formula & symmetry & case & functional & remark & result & lab value \\
\hline
CaC$_{8}$O$_{4}$F$_{4}$·4H$_{2}$O & P2$_{1}$/m, No. 11 & - & r2SCAN+rVV10 & - & computed minimum direct band gap 3.70 eV & - \\
HgCd$_{2}$BeTe$_{4}$ & I-42m, No. 121 & - & r2SCAN+rVV10 & - & ρ 6.32 g cm⁻³; signed distance to the hull of all other phases (positive above) 16 meV/atom; crystal binding energy relative to isolated atoms 2.56 eV/atom & - \\
TmSc$_{2}$In$_{3}$Se$_{6}$ & C2/m, No. 12 & - & hybrid DFT (HSE06) & 4f levels left out & computed minimum direct band gap 1.21 eV & - \\
C$_{16}$H$_{24}$B$_{2}$P$_{2}$ & P-1, No. 2 & - & mBEEF & doubtful & orientationally averaged effective hole mass (harmonic average) 2.458 m_e & - \\
SrSnTeO$_{6}$ & P312, No. 149 & N substitutional on O ($\mathrm{N_{O}}$), growth conditions most conducive to defect formation & r2SCAN with HSE06 band edges & - & formation energy (charge +1, Fermi level at VBM) 2.98 eV; formation energy (charge 0, Fermi level at VBM) 4.20 eV; formation energy (charge -1, Fermi level at VBM) 7.23 eV & - \\
MgAuIn & P-62m & - & DFT (r2SCAN) & - & electric field gradient V$_{zz}$ at Mg -0.93 ×10²¹ V/m²; η of the EFG at Mg 0.64; magnitude of the Mg quadrupole coupling constant 4.46 MHz; highest Mg NQR frequency 1.25 MHz; electric field gradient V$_{zz}$ at In -5.40 ×10²¹ V/m²; η of the EFG at In 0.51 & - \\
CaAs2S4 & P1 & - & r2SCAN+rVV10 and r2SCAN & - & frequency of the most intense Raman mode 272 1/cm; % of total integrated Raman intensity in the dominant peak 22; Raman efficiency of the strongest peak 7400 ×10⁻⁹ per cm per sr; sum of the scattering efficiencies of all Raman lines 33000 ×10⁻⁹ per cm per sr; directionally averaged high-frequency permittivity 7.25 & - \\
RaOsF6 & R-3m & - & DFT (r2SCAN) & - & hole effective mass in the ab plane 18 m_e; hole effective mass along the c axis 41 m_e & - \\
hexagonal LaGa$_{2}$(0001) deposited on orthorhombic GeSe(001) & - & - & r2SCAN+rVV10 & this method failed a lab check: work of separation & interface separation energy 2.12 J/m² & - \\
hexagonal Be(0001) on an orthorhombic AlGaN$_{2}$(010) [wurtzite (10-10)] substrate & - & - & r2SCAN+rVV10 with HSE06 band edges & this method failed a lab check: a barrier's change between two metals on one substrate & E$_{c}$ − E$_{F}$ at the interface 2.06 eV; E$_{F}$ − E$_{v}$ at the interface 2.33 eV & - \\
C16H15ClN2O & P-1 & - & r2SCAN + spin-orbit coupling & - & VB spin splitting 0.00 meV; linear-in-k valence-band spin-splitting parameter 0.00 eV Å; SOC-induced conduction-band spin splitting 0.00 meV; spin-splitting parameter α of the conduction band 0.00 eV Å & - \\
InSe & P6$_{3}$/mmc, No. 194 & - & r2SCAN+rVV10 & - & exfoliation energy per unit area 15.1 meV/Å^2; exfoliation energy 53 meV/atom; monolayer IP 6.27 eV; E$_{vac}$ − E$_{CBM}$ (monolayer) 4.20 eV & - \\
Rb$_{4}$ThPu$_{3}$Se$_{8}$ & R-3m, No. 166 & - & r2SCAN+rVV10 & - & magnetization 0.36 T; spin polarization P at the Fermi energy 100 % & - \\
bcc Cr(100) deposited on monoclinic CaGa$_{4}$O$_{7}$(100) & - & - & r2SCAN+rVV10 & this method failed a lab check: work of separation & interface separation energy 2.49 J/m² & - \\
AlB$_{2}$P$_{2}$Sb & P3m1, No. 156 & - & DFT (PBEsol) & - & single-crystal elastic constant C33 258.1 GPa; single-crystal elastic constant C44 64.02 GPa; ν$_{VRH}$ 0.220; H$_{V}$ (empirical estimate) 11.14 GPa; longitudinal wave speed c$_{L}$ in a polycrystal 7.293 km s⁻¹; polycrystalline transverse sound velocity 4.369 km s⁻¹ & - \\
AgSb2 & P-3m1 & - & r2SCAN+rVV10 & - & ε′(633 nm) -22; imaginary part of the dielectric function at 633 nm 48 & - \\
Pd$_{5}$Ni(110) surface & P4/mmm, No. 123 & 3.8 Å thick layer & PBEsol+DMFT & - & max. long-lived d moment (PM state) 0.893 μ_B; largest instantaneous d-electron local moment 1.055 μ_B & - \\
Ti3ICl7 & Cm & - & r2SCAN+U+rVV10 & - & d$_{NN}$(Ti–Cl) 2.41 Å; d$_{NN}$(Ti–I) 2.81 Å & - \\
ZrTiAl6 & P-6m2 & - & hybrid DFT (HSE06) & - & formation energy from the elements -0.38 eV/atom & - \\
NaSn(C$_{2}$O$_{4}$)F·H$_{2}$O & P-1, No. 2 & electron carriers & HSE06 + spin-orbit coupling & - & S at carrier concentration 1e+18 cm⁻³ and T = 900 K -775 μV/K; S at carrier concentration 1e+19 cm⁻³ and T = 900 K -576 μV/K; S at carrier concentration 1e+20 cm⁻³ and T = 900 K -377 μV/K; S at carrier concentration 1e+21 cm⁻³ and T = 900 K -174 μV/K & - \\
full-Heusler MnCo$_{2}$Ge & - & 2.5 GPa & optB88-vdW+SOC & - & magnetic moment 1.25 μ_B/atom & MnCo2Ge (L21 Heusler, Fm-3m) at ambient pressure: saturation moment per atom 1.246 μB (5 K, SQUID magnetometry) \\
La$_{2}$OSeF$_{2}$ & R-3m, No. 166 & - & DFT (r2SCAN) & - & average frequency weighted by the La partial VDOS 132 1/cm; average frequency weighted by the O partial VDOS 327 1/cm; average frequency weighted by the Se partial VDOS 131 1/cm; average frequency weighted by the F partial VDOS 271 1/cm & - \\
Ru$_{3}$PtAl$_{4}$ & Pmmm, No. 47 & - & PET-OMat-S (machine-learned potential) & without LO-TO splitting & highest-frequency Γ mode without LO–TO splitting 342 1/cm & - \\
Pb5Zr3Ti2O15 & Cm & - & DFT (r2SCAN) & - & average Pb Bader charge 1.39 e; average Zr Bader charge 2.65 e; average Ti Bader charge 2.32 e; average O Bader charge -1.30 e & - \\
TiSi$_{4}$C$_{5}$ & R3m, No. 160 & [1-100] axis strained uniaxially by +2% & DFT (PBEsol) & - & orientationally averaged effective hole mass (harmonic average) 0.851 m_e; strain energy 5.087 meV/atom; uniaxial stress σ (positive in tension) 7.553 GPa & - \\
ZrNbPd$_{2}$Si$_{4}$ & Pm, No. 6 & - & WC & - & density of states within about 0.2 eV of the Fermi energy 0.380 states/eV per atom & - \\
dysprosium ruthenium boride DyRu3B2 & P6/mmm, no. 191 & 99Ru Mössbauer spectrum & DFT (r2SCAN) & - & ruthenium isomer shift referenced to metallic ruthenium -0.16 mm/s; Ru quadrupole interaction eQV_zz -0.52 mm/s; electric field gradient V$_{zz}$ at Ru -6.75 ×10²¹ V/m²; η of the EFG at Ru 0.78 & - \\
Ba$_{3}$Al$_{2}$HfO$_{8}$ & P-3m1, No. 164 & - & DFT (r2SCAN) & has imaginary modes; without LO-TO splitting & highest-frequency Γ mode without LO–TO splitting 867 1/cm & - \\
InCrF$_{6}$ & R-3, No. 148 & - & r2SCAN+U shifted to the HSE06 gap & - & ordinary index n$_{o}$ at 589 nm (E ⊥ c) 1.53; refractive index along the c axis at 589 nm 1.54 & - \\
CrRh$_{5}$Ir$_{2}$ & I4/mmm, No. 139 & - & DFT (r2SCAN) & - & Cr local moment 2.67 μ_B; Ir local moment -0.12 μ_B & - \\
VGe$_{2}$ & I4/mmm, No. 139 & - & PBEsol+DMFT & - & computed band gap E$_{g}$ 0.00 eV & - \\
Na$_{2}$Ga$_{2}$O$_{2}$SSe & Pm, No. 6 & - & HISS & - & computed band gap E$_{g}$ 4.05 eV & - \\